[DFT-r2SCAN] Al1 As4 In3 [#8]: volume = 27.0 A^3/atom
[DFT-r2SCAN] Bi1 Na1 S2 [#15]: E_compound − E_competing phases = 18 meV per atom
[DFT-r2SCAN] NaCl-type ScAs, at 2 gigapascals: average DOS within approximately ±0.2 eV of the Fermi level = 0.109 states/eV per atom, unscreened plasma energy averaged over polarisation directions = 2.713 eV, (ρλ)_avg over directions = 49.58 10⁻¹⁶ Ω m²
[DFT-r2SCAN] MoRh2Al2Ge3 [P-1]: total magnetic moment per atom = 0.00 μB per atom
[DFT-PBEsol] cubic Cs2AgSbCl6: hole eff. mass (directional harmonic avg.) = 0.369 m_e
[r2SCAN+rVV10] Mn1 Pt1 S1 Te2 [#164]: mass density = 7.60 g/cm3, E_compound − E_competing phases = 38 meV per atom, E_coh = 4.19 eV per atom, density of states at the Fermi level = 0.23 per eV per atom
[the Hubbard-I limit (on PBEsol, with multiplets scaled to measurement)] Li1 Se2 Sm1 [#156]: valency of the f-element ion within the Hubbard-I approximation = 3, energy cost of promoting an electron from the occupied bands into the f states within Hubbard-I = 2.3 eV
[r2SCAN+rVV10] Cl2 Nb1 S1 [#5]: total magnetic moment per atom = 0.00 μB per atom
[revPBE] Al1 In1 N2 [#166], biaxial ε_∥ = +2%, (0001) plane: calculated energy gap = 1.64 eV [observed: Al0.5In0.5N (alloy, wurtzite, P63mc): optical gap = 2.56 eV (film, sputtered on sapphire, degenerate n-type 10^20-10^21 cm-3, Burstein-Moss shifted)]
[G0W0 with the Bethe-Salpeter equation (from r2SCAN)] Fr2 Ge1 H6 [#225]: energy of the lowest-lying direct excitonic state at the G₀W₀+BSE level = 3.26 eV, calculated binding energy of the exciton associated with the optical gap = 0.55 eV
[DFT-r2SCAN] Mo1 O6 V1 Zn2 [#146]: total magnetic moment per atom = 0.30 μB per atom
[DFT-r2SCAN] Ge2 Sr1 [#191]: mass density = 5.02 g/cm3, E_compound − E_competing phases = 93 meV per atom, E_coh = 3.66 eV per atom, density of states at the Fermi level = 0.42 per eV per atom
[DFT-HSE06] H3 Lu1 O3 [#6]: calculated minimum vertical gap between the valence and conduction bands = 6.05 eV
[r2SCAN+rVV10] RbCd4Sb3 [Cmcm]: mass density = 6.04 g/cm3, E_compound − E_competing phases = -6 meV per atom, E_coh = 2.07 eV per atom, density of states at the Fermi level = 0.00 per eV per atom
[r2SCAN+U] F4 Mn1 Zn1 [#13]: current spin polarization along the optimal direction = 0.0 %, largest altermagnetic band splitting = 0.00 eV, average AM spin splitting = 0.000 eV
[DFT-r2SCAN] Br2 Pd1 [#58]: mass density = 4.97 g/cm3, E_coh = 2.66 eV per atom [observed: Br2 Pd1 (P21/c): cohesive energy = 2.47 eV per atom (heats of formation); Br2 Pd1 (monoclinic P2_1/c, P21/c): density = 5.35 g/cm³ (pyknometry)]
[DFT-r2SCAN] cubic SrF2 [#225], biaxial ε_∥ = +0.75%, (110) plane (remark: doubtful): hole eff. mass (directional harmonic avg.) = 2.253 m_e
[DFT-HSE06] Eu2AlSiO6 [P4/mmm]: volume = 10.1 A^3/atom
[GFN1-xTB (tight binding)] Ga1 In1 N2 [#8], ε_[010] = -1.5%, uniaxial: volume = 14.8 A^3/atom
[LAK] Au1 Ge1 Sc1 [#186] (remark: doubtful): average DOS within approximately ±0.2 eV of the Fermi level = 0.126 states/eV per atom
[DFT-PBE] omega-Ti: average DOS within approximately ±0.2 eV of the Fermi level = 0.984 states/eV per atom, average band velocity magnitude at E_F = 2.200 10⁵ m/s
[PBEsol+DMFT at 600 K with a fixed double counting, paramagnetic] In9 Ni13 [#12]: energy gap from paramagnetic DMFT = 0.0 eV, effective mass enhancement from dynamical mean-field theory = 1.4, linear specific-heat coefficient γ (DMFT, per f.u.) = 37.6 mJ/(mol K²), largest instantaneous local magnetic moment along one axis from DMFT = 0.99 μB, largest long-lived local moment along one axis in paramagnetic DMFT = 0.1 μB
[DFT-PBEsol] Mg1 Te2 Zn1 [#115], biaxial ε_∥ = +1%, (001) plane: electron band mass = 0.13 m_e
[DFT-PBEsol] chalcopyrite CuGaSe2: C44 = 42.13 GPa, Hill-averaged Poisson ratio = 0.310, aggregate compressional wave velocity V_P = 4.460 km/s, polycrystalline shear wave velocity = 2.340 km/s, Debye temperature from elastic constants = 280.1 K [observed: Debye temperature = 275 K (chalcopyrite)]
[DFT (LDA)] Pd1 Ti1 [#123], fixed PdCd cell (remark: doubtful): total magnetic moment per atom = 0.00 μB per atom
[r2SCAN with the coupling to phonons] In1 Li3 [#225]: r2SCAN Sommerfeld coefficient = 5.52 mJ/(mol K²)
[r2SCAN+rVV10] B2 P3 [#8]: mass density = 2.86 g/cm3, E_compound − E_competing phases = 25 meV per atom, E_coh = 5.02 eV per atom
[MACE-MPA-0 (machine-learned potential)] C3 Ta2 V1 [#71]: lowest Γ-point phonon frequency excluding acoustic modes (imaginary reported as negative) = 101.1 1/cm
[DFT-PBE] tetragonal BaNi2As2 [I4/mmm]: average DOS within approximately ±0.2 eV of the Fermi level = 0.766 states/eV per atom
[DFT (LDA)] MgGeO3 [R-3c]: volume = 10.5 A^3/atom [observed: MgGeO3 (C2/c): volume = 10.88 Å³/atom (293 K, diffraction)]
[DFT-r2SCAN] P1 Ti1 [#194]: bulk modulus K = 146 GPa
[DFT-r2SCAN] Hf3 Lu1 Rh2 [#42]: formation energy = -0.58 eV per atom